Formula; Symmetry; Method; Calculated smallest direct gap [eV]; measured
monoclinic TeOF2; P21; DFT-HSE06; 5.69; -
rhombohedral sodium antimonate (NaSbO3); R-3c; DFT-r2SCAN; 1.93; NaSbO3 (ilmenite, R-3): band gap = 3.6 eV
monoclinic LiSbS2; Cc; DFT-HSE06; 1.01; -
6H-lead iodide; -; DFT-HSE06; 2.94; PbI2 (P-3m1): band gap = 2.55 eV (a direct gap, at about 4 K, from the exciton series)